Values from experiment

| composition | unit cell volume [Å³], experimental |
|---|---|
| TiO2 (anatase, I41/amd, 12 atoms per cell) | 136 |
| KC3O3N4H5S (P21/c, Z = 4, 294 K, diffraction) | 789.1 |
| W2C (ε-Fe2N type, P-31m, 9 atoms per cell, powder, quenched from 2370-2670 K, neutron diffraction) | 109.9 |
| RbAuS (Cmcm, Z = 4, diffraction) | 355.5 |
| Ni2MnGa (austenite, Fm-3m, 16 atoms per cell) | 193.1 |
| NaSrCrF6 (P21/c, 36 atoms per cell, diffraction) | 495.2 |
| Ta (P-421m, 30 atoms per cell, diffraction) | 552.3 |
| H2C2N (P21/c, Z = 8, 305 K, diffraction) | 423.6 |
| Sm2Zr2O7 (Fd-3m, 88 atoms per cell, polycrystal, 295 K, synchrotron X-ray diffraction) | 1190 |
| Nd2Sb (I4/mmm, 12 atoms per cell, 298 K, diffraction) | 358.2 |
| Ga9Tl3O2S13 (P-6, 27 atoms per cell) | 593 |
| Nb3Ga (A15, Pm-3n, 8 atoms per cell) | 137.8 |
| HfS (hexagonal, P-6m2, Z = 1) | 33.88 |
| PrAlH6 (R-3m, hexagonal axes, Z = 3, powder, diffraction refinement) | 221.1 |
| Rh3Mo (P63/mmc, 8 atoms per cell) | 112.1 |
| HoIr2 (Fd-3m, 24 atoms per cell, diffraction) | 422.4 |
| GdCo2B2C (I4/mmm, Z = 2, 298 K) | 132.2 |
| Cu2MnGeS4 (Pmn21, 16 atoms per cell, 295 K, powder XRD) | 309.6 |
| Li2C3O7NH9S (P-1, 46 atoms per cell, 296 K, diffraction) | 421.8 |
| PuB6 (CaB6 type, Pm-3m, 7 atoms per cell) | 69.68 |
| Y(MnSn)6 (P6/mmm, Z = 1, 295 K, synchrotron powder diffraction) | 239.9 |
| CsPH2O2 (Pnma, 24 atoms per cell, 298 K, diffraction) | 439.5 |
| HoCo12B6 (SrNi12B6 type, R-3m, hexagonal axes, 57 atoms per cell, 200 K) | 568.5 |
| LiBO2 (I-42d, Z = 4, X-ray diffraction) | 114.6 |
| Cs3Mo2Cl9 (P63/mmc, 28 atoms per cell, diffraction) | 822.4 |
| (VO)Si(PO4)2 (P4/ncc, Z = 4) | 624.9 |
| Ba5Re3NO18 (P63cm, 54 atoms per cell, diffraction) | 816.7 |
| BaYb2NiO5 (Immm, 18 atoms per cell, diffraction) | 235.9 |
| NaMgF3 (Pnma, 20 atoms per cell, 293 K, powder X-ray diffraction) | 225.5 |
| LiY3GeS7 (hexagonal, P63, 24 atoms per cell) | 478.4 |
| KH4C3O4 (P21/c, 48 atoms per cell, 297 K, diffraction) | 470.5 |
| Sr2NiWO6 (I4/m, 20 atoms per cell, 1.5 K, neutron powder diffraction) | 243.4 |